Computed values

Task: estimate the HSE06 hybrid DFT result for Mg(ClO2)2 (Ccce).
Answer: computed energy band gap 4.29 eV

Q: What does r2SCAN meta-GGA give for U4Ru7As6 (Im-3m)?
A: The formation energy from the elements is -0.72 eV atom⁻¹.

Task: estimate the HSE06 hybrid DFT result for ZnTaO3F (Pc).
Answer: computed minimum vertical gap between the valence and conduction bands 5.92 eV

Task: estimate the HSE06 hybrid DFT result for a sheet of NiF2.
Answer: largest local spin magnetic moment μ_spin 1.790 Bohr magnetons

Task: estimate the r2SCAN meta-GGA result for La₂NBr (P6₃/mmc).
Answer: formation energy from the elements -1.67 eV atom⁻¹

Q: What does r2SCAN meta-GGA give for Pt₅AlP (P4/mmm)?
A: The mass per unit volume is 16.40 g/cm3, the ΔE vs. competing phases is -31 meV atom⁻¹, the crystal binding energy relative to isolated atoms is 5.72 eV atom⁻¹ and the D(EF) is 0.12 per eV per atom.

Q: What does GGA-PBE give for CuCrOCl₂ (C2/c)?
A: The mass per unit volume is 3.81 g/cm3, the ΔE vs. competing phases is 243 meV atom⁻¹, the crystal binding energy relative to isolated atoms is 3.64 eV atom⁻¹ and the D(EF) is 0.16 per eV per atom.

Task: estimate the GGA-PBEsol result for Ba (Im-3m) (at 3 GPa).
Answer: volume 45.9 Å3/atom
In the lab, Ba (Im-3m) at ambient pressure shows a volume of 62.50 Å³/atom (5 K, diffraction).

Q: What does HSE06+D3 give for GdBrCl (R3m)?
A: The maximum atomic magnetic moment μ_max is 7.29 Bohr magnetons, the magnetic polarization J is 1.16 T and the lowest energy among non-FM spin configurations, referenced to FM is 0.0 meV per magnetic atom.

Q: What does r²SCAN+rVV10 give for Tl₂TeO₃ (P2₁/c)?
A: The formation energy from the elements is -1.01 eV atom⁻¹.

Task: estimate the GGA-PBEsol result for MgZnSe2 (P-4m2).
Answer: bulk modulus K 56 GPa

Task: estimate the PBE+D3(BJ) result for rock salt CaS (Fm3̄m) (+2.4% biaxial strain in the (001) plane).
Answer: energy difference ΔE with respect to the unstrained lattice 11.02 meV atom⁻¹ and mean in-plane stress (negative in compression) 3.264 GPa

Q: What does r2SCAN meta-GGA give for NaSbF₆ (R3̄)?
A: The self-trapping energy EST of a hole is 1.72 eV, the hole polaron level above the VBM is 4.05 eV and the energy barrier for small-polaron hopping of holes is 0.29 eV.

Q: What does r2SCAN meta-GGA give for GaAlSb₂ (P4̄m2)?
A: The minimum optical phonon frequency ω_min at the Γ point (imaginary modes negative) is 64.71 cm^-1.

Q: What does GGA-PBEsol give for D022 NbAl3 (I4/mmm) (-2% uniaxial strain along [110])?
A: The minimum optical phonon frequency ω_min at the Γ point (imaginary modes negative) is 175.0 cm^-1.

Task: estimate the r²SCAN+rVV10 with independent particles and HSE06's gap, at long wavelengths result for TlInCl₂ (Pnma) (gap: HSE06, wavelength: 450, thickness: 500).
Answer: n(0) (IPA) 2.35 and long-wavelength birefringence in the independent-particle approximation 0.188

Task: estimate the r²SCAN+rVV10 result for CaHgSn (P63mc).
Answer: net magnetic moment μ 0.00 μB/atom

Q: What does GGA-PBEsol give for rutile GeO₂ (+1.5% biaxial strain in the (001) plane)?
A: The cell parameter a is 4.497 angstrom, the cell length c is 2.860 angstrom, the mass per unit volume is 6.008 g/cm3, the average nearest-neighbor distance ⟨dNN⟩ is 1.882 angstrom, the shortest Ge–neighbor distance in the first coordination shell is 1.882 angstrom and the largest Ge–ligand distance in the first coordination shell is 1.956 angstrom.
Experimentally, unstrained GeO2 (argutite (tetragonal), P42/mnm) has a = 4.395, c = 2.852 Å. Experimentally, unstrained GeO2 (tetragonal, P42/mnm) has a density of 6.229 g/cm³.

Task: estimate the WC result for CdIn₂ (Fm3̄m).
Answer: density of states within about 0.2 eV of the Fermi energy 0.381 states/eV per atom

Q: What does DFT-LDA give for B2 RuAl?
A: The volume is 12.9 Å3/atom.
As measured, RuAl (Pm-3m) has a volume of 13.39 Å³/atom (diffraction).

Q: What does GGA-PBEsol give for rock-salt LaTe (Fm-3m) (-3% biaxial strain in the (111) plane)?
A: The minimum optical phonon frequency ω_min at the Γ point (imaginary modes negative) is 156.7 cm^-1, the phonon-induced electrical resistivity parallel to the basal plane at room temperature is 20.39 uOhm cm, the phonon-induced electrical resistivity in the c direction at room temperature is 20.44 uOhm cm, the λ is 0.338 and the electron mean free path at room temperature is 7.214 nm.
In experiments on unstrained LaTe (NaCl type, Fm-3m), the resistivity is 50 μΩ cm.

Q: What does GGA-PBEsol give for ZrNbMo2 (Fm-3m)?
A: The mean Fermi speed is 5.562 10⁵ m/s, the polycrystalline shear modulus in the Voigt-Reuss-Hill approximation is 45.75 GPa, the aggregate Young's modulus Y (VRH) is 127.3 GPa, the single-crystal elastic constant C11 is 307.0 GPa, the single-crystal elastic constant C12 is 139.7 GPa and the single-crystal elastic constant C44 is 29.80 GPa.

Q: What does HSE06 hybrid DFT give for CsTaI6 (R-3)?
A: The computed minimum vertical gap between the valence and conduction bands is 1.98 eV.

Q: What does GGA-PBEsol give for Zn2SSe (P-4m2) (+1.5% biaxial strain in the (001) plane)?
A: The volume is 20.9 Å3/atom.

Task: estimate the r²SCAN with spin-orbit coupling in second variation result for rhombohedral BiFeO3 (R3c).
Answer: orbital magnetic moment of the most magnetic atom (r2SCAN) 0.014 Bohr magnetons

Q: What does SCAN give for HfTiNi₂Sn₂ (P4̄m2) (remark: doubtful: it includes the strain energy of another functional's geometry)?
A: The energy of mixing ΔE_mix (reference states: HfNiSn and TiNiSn, both in space group F4̄3m) is 10.02 meV atom⁻¹.

Q: What does HSEsol give for Ga4Sb3As (Amm2) (at 1.5 GPa)?
A: The computed smallest direct gap is 0.180 eV.
As measured, GaAs0.25Sb0.75 (alloy, F-43m) at ambient pressure has a band gap of 0.68 eV (polycrystal, 300 K, optical).

Q: What does r2SCAN meta-GGA give for Gd₂OsO₇ (Cmcm)?
A: The electron band mass is 4.21 m_0.

Task: estimate the GGA-PBEsol result for Ag₂InSn (P4/mmm).
Answer: single-crystal elastic constant C44 -3.55 GPa, directionally averaged bare plasma frequency 8.412 eV, Drude ħω_p (ab-plane component) 8.569 eV, c-axis Drude plasma frequency 8.088 eV, mean ρ0 × λ over crystal directions 9.178 10⁻¹⁶ Ω m² and in-plane ρλ product 8.793 10⁻¹⁶ Ω m²

Q: What does a learned potential, quasi-harmonic to first order, on a structure that the potential relaxed and DFT didn't give for Ir₅Zn₂GeB₂ (P4/mbm)?
A: The average linear thermal expansion coefficient at room temperature (machine-learning potential) is 8.7 ppm/°C, the average coefficient of linear thermal expansion between 300 and 1000 K from a machine-learned interatomic potential is 9.3 ppm/°C, the average Grüneisen parameter at room temperature from a machine-learning potential is 2.31, the constant-volume temperature derivative of pressure at room temperature from a machine-learned force field is 6.71 MPa/K, the a-axis CTE at room temperature (MLIP) is 8.5 ppm/°C and the linear thermal expansivity parallel to b at room temperature (machine-learned force field) is 8.5 ppm/°C.

Q: What does r2SCAN meta-GGA give for CsAlH₅As₃O₁₂ (Cc)?
A: The mass per unit volume is 3.73 g/cm3, the ΔE vs. competing phases is -6 meV atom⁻¹ and the crystal binding energy relative to isolated atoms is 4.23 eV atom⁻¹.
Experimentally, CsAlH5As3O12 (monoclinic) has a density of 3.756 g/cm³ (calculated from X-ray cell).

Q: What does GGA-PBE give for SbNi2AlO6 (R3) (+2% biaxial strain in the (0001) plane) (remark: doubtful)?
A: The hole effective mass mh* harmonically averaged over directions is 6.223 m_0.